Simulation summary

DFT-r2SCAN run on EuPdGe3 (space group No. 107) finished: logarithmic volume derivative of the magnetic moment = 0.03, B = 85.9 GPa
DFT-r2SCAN run on Ag2CdZn3Ga2S8 (space group P1) finished: single-axis r.m.s. amplitude of vibration of Ag at 0 K = 5.2 pm, single-axis r.m.s. amplitude of vibration of Ag at room temperature = 15.0 pm, single-axis r.m.s. amplitude of vibration of Cd at 0 K = 4.6 pm, single-axis r.m.s. amplitude of vibration of Cd at room temperature = 12.5 pm
DFT-r2SCAN run on Na2PdSe2 (space group No. 36) finished: root-mean-square displacement of selenium atoms along a at 298 K = 0.101 Å, RMS atomic displacement (Se, b axis, 298 K) = 0.123 Å, square root of the c-axis mean-square displacement (MSD) of Se at 298 K = 0.112 Å
DFT-r2SCAN run on ScRh2Sn (space group I4/mmm) (remark: metallic, and in good metals electrons carry most of the heat) finished: ratio of bulk modulus to shear modulus = 2.17, longitudinal wave speed cL = 5.45 km/s, transverse sound velocity = 2.92 km/s, mean sound velocity vm = 3.26 km/s, characteristic Debye temperature Θ = 382 K, minimum lattice contribution to the thermal conductivity = 0.97 W/(m K)
r²SCAN+rVV10 run on C6H10CuN8O6 (space group No. 2) finished: me* = 32.00 mₑ
DFT-r2SCAN run on InSn3 (space group Immm) finished: principal EFG component Vzz at the In site = -4.50 ×10²¹ V/m², asymmetry parameter of the electric field gradient at In = 0.43, modulus of the indium nuclear quadrupole coupling e²Qq/h = 84.0 MHz, highest nuclear quadrupole resonance frequency of indium = 13.8 MHz
DFT-r2SCAN run on Ca2Ni2Zn (space group No. 71) finished: elastic modulus c11 = 118 GPa, elastic modulus c12 = 64.4 GPa, elastic modulus c13 = 34.5 GPa, elastic modulus c22 = 104 GPa, elastic modulus c23 = 39.5 GPa, elastic modulus c33 = 93.5 GPa
r²SCAN with HSE06 band edges run on Ba2ZrTiO6 (space group Fm-3m), F on O's site, in the growth that favours it most (remark: further charges may be stable) finished: defect formation energy at the valence band maximum (q = +1) = -3.32 eV
DFT (LDA) run on Pd2Cd5Ag (space group Cmmm) finished: lowest q = 0 optical phonon frequency ν_opt (minus sign if imaginary) = 21.91 cm⁻¹
DFT-r2SCAN run on β-Ga2O3, Al_Ga–C_O center (remark: Al_Ga–C_O(+2) has rearranged away from the named sites; the host may rearrange around Al_Ga–C_O(+2)) finished: metastable ε(+3/+2) − Ev = 1.33 eV, metastable ε(+2/+1) − Ev = 1.69 eV
r²SCAN+rVV10 shifted to the HSE06 gap run on K2VP2S7 (space group No. 12) finished: refractive index n (λ → ∞) = 2.17, electronic dielectric constant = 4.70, real part of the complex refractive index at 589 nm = 2.38, long-wavelength refractive-index anisotropy = 0.226, birefringence at 589 nm = 0.442, absorption threshold for vertical transitions at α = 1 μm⁻¹ = 2.13 eV
DFT-r2SCAN run on Sr2Ni4GaGe3 (space group P-4m2) finished: Sr 4d projected DOS at the Fermi level (states/eV per Sr atom) = 0.47, Ni 3d projected DOS at the Fermi level (states/eV per Ni atom) = 0.67, Ga 4s projected DOS at the Fermi level (states/eV per Ga atom) = 0.044, Ga 4p projected DOS at the Fermi level (states/eV per Ga atom) = 0.52, Ge 4s projected DOS at the Fermi level (states/eV per Ge atom) = 0.042, Ge 4p projected DOS at the Fermi level (states/eV per Ge atom) = 0.51
DFT-PBEsol run on ScTl2InBr6 (space group No. 146), point defect Sc_Tl× (site 2 of 2), 30-atom simulation cell (remark: doubtful: the moment doesn't fit the electron count, so bands are partly filled on this k-mesh) finished: total spin magnetic moment of the cell = 1.784 μB, largest local spin magnetic moment μ_spin = 0.511 μB
DFT-r2SCAN run on Gd(OH)Se (space group No. 11) finished: E_f = -2.1 eV per atom
DFT-HSE06 run on Fe2IrCl8 (space group Cm) finished: computed smallest valence-to-conduction band separation at the same k-point = 1.51 eV
DFT-r2SCAN run on gamma-Ge3N4, [111] axis strained uniaxially by +3% finished: lowest q = 0 optical phonon frequency ν_opt (minus sign if imaginary) = 145.0 cm⁻¹, orientationally averaged electronic relative permittivity εr,∞ = 6.527, mean long-wavelength refractive index = 2.555, optical anisotropy Δn (ne − no) = 0.064 [experimental value: unstrained Ge3N4 (Fd-3m): refractive index 2.4 (Brillouin scattering combined with laser ultrasonics)]
r²SCAN+rVV10 run on TlCd3Cl7 (space group No. 12) finished: density-of-states mass of conduction electrons = 0.66 mₑ, effective density of states in the conduction band at room temperature = 1.4e+19 cm⁻³, energy of the next conduction band above the lowest one = 1.84 eV, hole effective mass mp* = 1.0 mₑ, valence band DOS mass = 1.5 mₑ, valence-band effective DOS at room temperature = 4.5e+19 cm⁻³
r²SCAN with spin–orbit coupling run on Sn5TeS4 (space group No. 12) (remark: The undoped crystal's own electrons and holes change the coefficient by 10 μV/K or more up to 10¹⁹ per cm³ at 300 K, up to 10¹⁹ at 600 K and up to 10²⁰ at 900 K, and the second set's often at heavier doping and lower temperature too. Those values hang on the gap, and on giving electrons and holes the same relaxation time. r2SCAN can close a real gap. HSE06 gives these bands no gap) finished: intrinsic S at room temperature = -27 μV/K, intrinsic S at 600 K = -4 μV/K
DFT-PBEsol run on chalcopyrite MgSiP2 finished: lowest q = 0 optical phonon frequency ν_opt (minus sign if imaginary) = 114.7 cm⁻¹, mean phonon thermal conductivity κph at a temperature of 300 K = 17.89 W/(m K), lattice thermal conductivity perpendicular to the c axis at room temperature = 18.52 W/(m K), κL,c(300 K) = 16.61 W/(m K), lattice thermal conductivity (κxx + κyy + κzz)/3 at room temperature with one isotope per element = 18.24 W/(m K)
WC run on Ba2AuP (space group No. 166) finished: me* = 0.31 mₑ
G0W0@r²SCAN run on CuAu2Zn3 (space group No. 123) finished: G0W0 electron lifetime at 2 eV = 23.8 fs, G0W0 electron inelastic mean free path at 2 eV = 24.9 nm, G0W0 electron inelastic mean free path at 5 eV = 5.3 nm, inelastic lifetime τ of 2 eV holes in the G0W0 approximation = 15.9 fs, hole λ_inel (2 eV, G₀W₀) = 12.3 nm
DFT-r2SCAN run on Mg2In3TiS8 (space group R-3m) finished: minimum magnesium–sulfur bond distance d_min = 2.45 Å, minimum titanium–sulfur bond distance d_min = 2.53 Å, minimum indium–sulfur bond distance d_min = 2.60 Å
DFT-r2SCAN run on LaYPt2Ga2 (space group No. 164) finished: absorption cross section per particle volume (C_abs/V) for a small sphere immersed in water, 400 to 700 nm = 23 μm²/μm³, absorption cross section per particle volume (C_abs/V) for a small sphere immersed in water, 700 to 1350 nm = 6.5 μm²/μm³
DFT-r2SCAN run on CaPt3Ga6 (space group P21/m) finished: Ca 3d projected DOS at the Fermi level (states/eV per Ca atom) = 0.41, Pt 5d projected DOS at the Fermi level (states/eV per Pt atom) = 0.25, Ga 4s projected DOS at the Fermi level (states/eV per Ga atom) = 0.049, Ga 4p projected DOS at the Fermi level (states/eV per Ga atom) = 0.37